Measured properties

compound	volume of the unit cell (experimental)
La4Mg7Ge6 (C2/m, Z = 2, 296 K, diffraction)	807.8 Å³, or 23.76 Å³ per atom
Co5U (9-layer derivative of CaCu5 type, R-3m, hexagonal axes, Z = 9, 293 K, neutron powder diffraction)	726.9 Å³, or 13.46 Å³ per atom
Na8(AlGeO4)6Cl2 (sodalite, P-43n, Z = 1)	739.7 Å³, or 16.08 Å³ per atom
CuAs2O4 (tetragonal trippkeite (schafarzikite type), P42/mbc, Z = 4, crystal structure determination)	411.4 Å³, or 14.69 Å³ per atom
PrOCl (PbFCl type, P4/nmm, Z = 2)	110.8 Å³, or 18.47 Å³ per atom
Sn (diamond cubic (alpha), Fd-3m, 8 atoms per cell)	273.7 Å³, or 34.22 Å³ per atom
Pd17Se15 (cubic, Rh17S15 type, Pm-3m, Z = 2, sample described as Pd9Se8)	1198 Å³, or 18.72 Å³ per atom
ZrP (β, TiAs type, P63/mmc, Z = 4, 298 K)	147.6 Å³, or 18.44 Å³ per atom